Simulation summary

With HSE06, we obtain for Y4Bi2SbAs in P2/m a calculated band-gap energy of 0.00 eV.

Calculations on Ni₃VSe₃S in R3m, #160 with r2SCAN yield a magnetic moment at the Ni site of 0.73 μB, a magnetic moment at the V site of 0.05 μB, a magnetic moment at the Se site of 0.09 μB and a magnetic moment at the S site of 0.08 μB.

With r²SCAN+rVV10 with HSE06 band edges, we obtain for the hexagonal NbN(101̄0)/La₂O₂Se(011̄1) interface (remark: this method failed a lab check: a barrier's change between two metals on one substrate) an electron barrier height of 1.68 eV and a hole barrier height of 1.58 eV.

Calculations on C2H4LiN5O6 in C2/c with r²SCAN+rVV10 yield a ΔHf of -0.53 eV per atom.

Calculations on TaNb(PO₄)₃ in R3c, #161 with r2SCAN yield a saturation magnetisation μ_0M_s of 0.048 T.

Calculations on Ni₂NbIn in Fm3̄m, #225 with r2SCAN yield a plasma frequency ωp of 3.79 eV, a Fermi velocity vF (rms) of 3.83 ×10⁵ m/s and a bulk resistivity × electron mean free path of 13.5 ×10⁻¹⁶ Ω m².

Calculations on amorphous Al78P12Si10 oxide with r²SCAN+rVV10 (remark: a learned potential made the glass) yield a dielectric constant (electronic part) of 2.59 and a static dielectric constant (electronic + ionic) of 6.65.

With r2SCAN, we obtain for Rb₂BaOsO₆ in R3̄, #148 a magnitude of CQ(Ba) of 2.33 MHz, a highest nuclear quadrupole resonance frequency of barium of 1.17 MHz, an electric field gradient Vzz at O of 1.96 ×10²¹ V/m², a η of the EFG at O of 0.01, a magnitude of CQ(O) of 1.21 MHz and a highest nuclear quadrupole resonance frequency of oxygen of 0.364 MHz.

Calculations on a neutral N vacancy (site 2 of 4) in Zr8N7 in C2/m (30-atom cell, Zr-rich) with r2SCAN yield a ΔEf of -0.24 eV.

With r²SCAN with HSE06 band edges, we obtain for Cr incorporated on the Zn sublattice (CrZn) in ordered Cd₀.₂₅Zn₀.₇₅S in P4̄3m, #215 (in the growth that favours it most) (remark: further charges may be stable) a formation energy E_f of the defect with charge +2 for a Fermi level at the top of the valence band of -0.48 eV, a formation energy E_f of the defect with charge +1 for a Fermi level at the top of the valence band of -0.29 eV, a formation energy E_f of the defect with charge 0 for a Fermi level at the top of the valence band of 0.86 eV and a formation energy E_f of the defect with charge -1 for a Fermi level at the top of the valence band of 3.44 eV.

With r²SCAN+U+rVV10, we obtain for Mn(SO₄)₂·2H₂O in P1̄, #2 an electric field gradient Vzz at Mn of 1.66 ×10²¹ V/m², a η of the EFG at Mn of 0.81, a magnitude of CQ(Mn) of 13.2 MHz and a highest nuclear quadrupole resonance frequency of manganese of 3.61 MHz.

Calculations on VNi6Pt in P-6m2 with r²SCAN with spin–orbit coupling yield a MAE/V of -2.71 MJ/m³, a magneto-crystalline anisotropy energy E_MCA of -1.5 meV per magnetic atom and a μ₀M_spin of 0.08 T.

With r²SCAN with spin–orbit coupling, we obtain for positive charge carriers (holes) in SiAsS in P1̄, #2 a maximum S²σ/τ at 300 K of 6.4 ×10¹⁰ W/(m K² s), a maximum S²σ/τ at 600 K of 17 ×10¹⁰ W/(m K² s) and a maximum S²σ/τ at 900 K of 29 ×10¹⁰ W/(m K² s).

Calculations on ordered ZnS₀.₆Te₀.₄ in C2, #5 with r2SCAN yield a min. optical phonon freq. at Γ (imag. as negative) of 76.14 cm⁻¹.

With r²SCAN with spin–orbit coupling, we obtain for electrons in Zn2Ta2O7 in C2/c a 600 K Seebeck coefficient when doped to 1e+18 carriers per cubic centimeter of -679 μV/K, a 600 K Seebeck coefficient when doped to 1e+19 carriers per cubic centimeter of -481 μV/K, a 600 K Seebeck coefficient when doped to 1e+20 carriers per cubic centimeter of -285 μV/K and a 600 K Seebeck coefficient when doped to 1e+21 carriers per cubic centimeter of -106 μV/K.

Calculations on La₂Pd₂Bi in P4/mbm, #127 with r²SCAN+rVV10 yield a shear modulus G of 22.1 GPa, a Young's modulus of 60.8 GPa, a Poisson ratio (ν) of 0.37, a mass per unit volume of 9.27 g/cm³, a hydrostatic bulk modulus of 80.6 GPa and an elastic anisotropy index Aᵁ of 0.28.

With r²SCAN+U, we obtain for CdMn2(P2O7)2 in P-1 an average Bader charge of Cd of 1.46 e, an average Bader charge of Mn of 1.97 e, an average Bader charge of P of 3.90 e and an average Bader charge of O of -1.50 e.

With r²SCAN+rVV10, we obtain for K3Mn2S4 in C2/c a largest local spin moment inside an integration sphere of 3.80 μB and a stabilization energy of the best altermagnetic state over the best competing magnetic state of -126 meV per magnetic atom.

With r²SCAN shifted to the HSE06 gap with spin–orbit coupling, we obtain for UO₂(SeO₄) in P2₁/c, #14 a long-wavelength refractive index of 1.82, an electronic part of the relative permittivity (εel) of 3.33, a real part of the complex refractive index at 589 nm of 1.86, a long-wavelength birefringence of 0.054, a birefringence Δn at 589 nm of 0.042 and a Vd of 29.

With SevenNet-0 (machine-learned potential), we obtain for YCu₅Sb in P4/mmm, #123 a ΔHf of 0.06 eV per atom.

Calculations on La₃NS₃ in Pnma, #62 (at 300 K) with r2SCAN yield a lattice thermal conductivity (kL) of 2.1 W/mK, a lattice thermal conductivity without isotope scattering of 2.1 W/mK, a lattice thermal conductivity at a grain size of 100 nm of 1.6 W/mK, a thermal diffusivity of the lattice of 1.3 mm²/s, a constant-volume volumetric heat capacity ρc_v of 1.56 MJ/(m³ K) and a heat-capacity-weighted anharmonic phonon linewidth as a percentage of frequency of 1.9.

Calculations on T′-La₂PdO₄ in I4/mmm, #139 with r2SCAN yield a volume of 14.9 A^3/atom. When La2PdO4 (I4/mmm) is measured, the volume is 14.82 Å³/atom (diffraction).

With r2SCAN, we obtain for LuWO₄Cl in P1̄, #2 a Lu a-axis RMS displacement at 298 K of 0.079 Å, a Lu rms displacement from equilibrium along b, ⟨u_b²⟩^(1/2), at 298 K of 0.078 Å, a √⟨u_c²⟩ of Lu at 298 K of 0.086 Å, a W a-axis RMS displacement at 298 K of 0.080 Å, a W rms displacement from equilibrium along b, ⟨u_b²⟩^(1/2), at 298 K of 0.072 Å and a √⟨u_c²⟩ of W at 298 K of 0.082 Å.

With r²SCAN shifted to the HSE06 gap, we obtain for Ag2Cr2PS6 in C2/m a refractive index at 589 nm in a direction 35° from the a axis of 3.27, a n(589 nm) at 35° from c of 3.27 and a refractive index for 589 nm light polarised parallel to the b-axis of 4.03.

With PBEsol, we obtain for AlB2-type CaSi₂ (remark: doubtful) a c-axis unscreened plasma energy of 3.876 eV and a ρ0λ along c of 23.28 10⁻¹⁶ Ω m².

With HSE06 with spin–orbit coupling, we obtain for BiCuZrS4 in Imma a S_undoped(600 K) of -75 μV/K and a S_undoped(900 K) of -68 μV/K.

With r2SCAN, we obtain for TaNiCo₄ in F4̄3m, #216 a magnetic moment per atom of 1.04 Bohr magnetons per atom.

With HSE06, we obtain for a (010) slab of AgOF (about 10 Å thick (on the ordered crystal's own axes), with Au for the outermost Ag) a calculated Eg (direct) of 0.797 eV.

Calculations on Bi₃GaS₆ in Cmc2₁, #36 with r²SCAN+rVV10 yield a volume of 24.4 A^3/atom.

With r²SCAN with spin–orbit coupling, we obtain for La₃TiAs₅ in P6₃/mcm, #193 (remark: The undoped crystal's own electrons and holes change the coefficient by 10 μV/K or more up to 10²¹ per cm³ at 300 K, up to 10²¹ at 600 K and up to 10²¹ at 900 K, and the second set's often at heavier doping and lower temperature too. Those values hang on the overlap, and on giving electrons and holes the same relaxation time. r2SCAN can close a real gap. HSE06 gives these bands no gap) a S_undoped(300 K) of 14 μV/K, a S_undoped(600 K) of 22 μV/K and a S_undoped(900 K) of 27 μV/K.

With r2SCAN, we obtain for Ag incorporated on the Ca sublattice (AgCa) in Ca₄Al₆O₁₃ in I4̄3m, #217 (1 in 8) a cell length a of 8.792 Å, an average bond length at the dopant site (4 nearest neighbors) of 2.274 Å and an atomic volume change ΔΩ/Ω0 of -0.590 %.

With HISS, we obtain for Nb₂Se₃ in P3m1, #156 a calculated band-gap energy of 0.00 eV. Experimentally, Nb2Se3 (P21/m) has a band gap of 0 eV (a metal, no gap).